First-principles data

r2SCAN predicts that Rb2InBiI6 (space group Fm-3m) has a cell volume per atom of 49 Å³/atom.
r2SCAN+rVV10 gives orthorhombic LiY2Te3 (space group Immm) a cell volume per atom of 28 Å³/atom.
PBEsol gives tetragonal Ta4Os2NiPdSn4 (space group I-4) a cell volume per atom of 19 Å³/atom.
r2SCAN+rVV10 gives Cs3Pb2I2Br5 (space group I4/mmm) a cell volume per atom of 44 Å³/atom.
r2SCAN+SOC gives rhombohedral PdAu2Sn4 (space group R-3m) a cell volume per atom of 23 Å³/atom.
SevenNet-0 (machine-learned potential) gives tetragonal Co3CuAl4 (space group P4/mmm) a cell volume per atom of 12 Å³/atom.
vdW-DF2 predicts that cubic perovskite KZnF3 has a cell volume per atom of 14 Å³/atom. Measurements on it find a volume of 13.29 Å³/atom (diffraction).
r2SCAN predicts that orthorhombic MgZrRh (space group Pnma) has a cell volume per atom of 18 Å³/atom.
MACE-MPA-0 (machine-learned potential) gives monoclinic Fe2PtPd2Ni2 (space group C2/m) a cell volume per atom of 13 Å³/atom.
HSE06 predicts that tetragonal HfGeO4 (space group I4_1/amd) has a cell volume per atom of 11 Å³/atom. Measurements on HfGeO4 (I41/a) find a volume of 10.34 Å³/atom (diffraction).
PBEsol predicts that rhombohedral BaPbSeTe (space group R3m) has a cell volume per atom of 35 Å³/atom.
PBEsol predicts that monoclinic AuHg2InS4 (space group Cm) has a cell volume per atom of 25 Å³/atom.